Simulation summary

Crystal	Symmetry	Case	Functional	Result	experiment
RbTl(HF2)2	I422	-	r2SCAN shifted to the HSE06 gap	direct optical absorption onset E_onset at 1 μm⁻¹ 6.74 eV; computed absorption onset energy minus bandgap 0.65 eV; direct optical absorption onset E_onset at 10 μm⁻¹ 6.77 eV; direct absorption coefficient at 589 nm 0.00 per μm; η_max of an ideal 0.5 μm thick solar cell (direct transitions only) 0.0 %	-
monoclinic La2MnSi2	C2/m	-	r2SCAN	ΔHf -0.68 eV per atom	-
rhombohedral LaZnAsO	R-3m	-	HSE06	computed band-gap energy 1.66 eV	LaZnAsO (tetragonal ZrCuSiAs-type, P4/nmm): band gap 1.5 eV (quoted from earlier work)
MoSi2-type Au2Al	I4/mmm	(100) surface, 8.3 Å film	HSE06	average DOS within approximately ±0.2 eV of the Fermi level 0.262 states/eV per atom	-
rhombohedral FeAlF6	R-3	T = 300 K	r2SCAN+U	median free path of the heat carriers 18 nm; median heat-carrier speed 3.2 km/s; κ-weighted median phonon relaxation time 5.1 ps	-
tetragonal SrPdSb	I41md	(100) slab, film 11.2 angstroms in thickness	PBEsol	work function Φ 3.50 eV	-
monoclinic C13H18N2OS	Cc	-	r2SCAN+rVV10	electric field gradient (EFG) Vzz at oxygen nuclei 17.4 ×10²¹ V/m²; EFG asymmetry parameter η at the O site 0.74; magnitude of the O quadrupole coupling constant 10.8 MHz; highest nuclear quadrupole resonance frequency of oxygen 2.97 MHz; electric field gradient (EFG) Vzz at sulfur nuclei 21.4 ×10²¹ V/m²; EFG asymmetry parameter η at the S site 0.60	-
tetragonal Sr2CaSnN	P4/mmm	119Sn Mössbauer spectrum	r2SCAN+rVV10	isomer shift at Sn nuclei (CaSnO3 or SnO2 standard) 1.95 mm/s; quadrupolar splitting for Sn -1.13 mm/s; electric field gradient (EFG) Vzz at tin nuclei 13.6 ×10²¹ V/m²; EFG asymmetry parameter η at the Sn site 0.00	-
triclinic La3Te4O10Cl5	P-1	-	r2SCAN	5d orbital population per La atom (occupied states) 1.1; centre of gravity of the occupied La 5d states with respect to the top of the valence band -2.65 eV; 4f orbital population per La atom (occupied states) 0.2; centre of gravity of the occupied La 4f states with respect to the top of the valence band -1.72 eV; 5s orbital population per Te atom (occupied states) 1.4; centre of gravity of the occupied Te 5s states with respect to the top of the valence band -8.19 eV	-
monoclinic Na2Cu3(SeO3)4·4H2O	P21/c	-	r2SCAN+U	T_MFA 26 K; ΘCW -32 K; bandwidth of spin-wave excitations 16 meV; maximum magnon velocity 5.1 km/s; min. magnon speed 0.79 km/s	-
paraelectric hexagonal YGaO3	-	negative charge carriers (e⁻)	r2SCAN+SOC	thermopower S with 1e+18 carriers/cm³ at 300 K -366 μV K⁻¹; thermopower S with 1e+19 carriers/cm³ at 300 K -178 μV K⁻¹; thermopower S with 1e+20 carriers/cm³ at 300 K -54 μV K⁻¹	-
rhombohedral MnTiO3 (01-12)/cubic AlP (110)	-	-	r2SCAN+rVV10 with HSE06 band edges	valence band offset Ev(MnTiO3) − Ev(AlP) -1.07 eV; conduction band offset Ec(MnTiO3) − Ec(AlP) 0.0249 eV	-
beta-zirconium molybdate	-	-2% strain applied along the [100] axis	r2SCAN+SOC	computed band-gap energy 3.32 eV	-
SrAg2SnSe2S2	C2	(20-1) surface, ending in half a plane of Sr over S, from the bulk band edges	r2SCAN+rVV10	CBM depth below vacuum 3.08 eV	-
MoTe	C2/m	-	r2SCAN+rVV10	ΔHf -0.25 eV per atom	-
tetragonal Ti6AlSn	P4/mmm	-	BEEF-vdW	ΔHf -0.25 eV per atom	-
orthorhombic Sr4TiRuO8	Cmmm	-	LAK	largest single-site spin moment (m_max) 1.514 Bohr magnetons	-
cubic ordered In1.5Al0.5O3	Ia-3	-	r2SCAN	average surface energy of the equilibrium crystal shape 1.01 J/m²; relative area of the most exposed facet family in the Wulff construction 96 %; degree of flatness of the equilibrium particle shape 1; crystal elongation from the Wulff construction 1; sphericity of the Wulff shape 0.86; E_form (5 nm NP) -2.041 eV per atom	-
RbAuSe	Cmcm	-	PBEsol	volume 31.9 Å^3/atom	volume 31.76 Å³/atom (diffraction)
orthorhombic Y3RuPt2InSn2	Amm2	-	r2SCAN	ΔHf -0.98 eV per atom	-
orthorhombic CsCdAuS2	Cmme	-	r2SCAN+rVV10	effective mass of electrons 0.41 mₑ	-
Co4SbAs3	Pm	-	r2SCAN	Co 3d projected DOS at the Fermi level (states/eV per Co atom) 0.68; Sb 5s projected DOS at the Fermi level (states/eV per Sb atom) 0.032; Sb 5p projected DOS at the Fermi level (states/eV per Sb atom) 0.23; As 4s projected DOS at the Fermi level (states/eV per As atom) 0.026; As 4p projected DOS at the Fermi level (states/eV per As atom) 0.23	-
rhombohedral Ba2SbI	R-3m	-	r2SCAN	bulk modulus K 22 GPa	-
monoclinic La2Ag2O5	C2/m	under biaxial strain of -1.5% in the (100) plane	PBEsol	computed band-gap energy 0.00 eV	-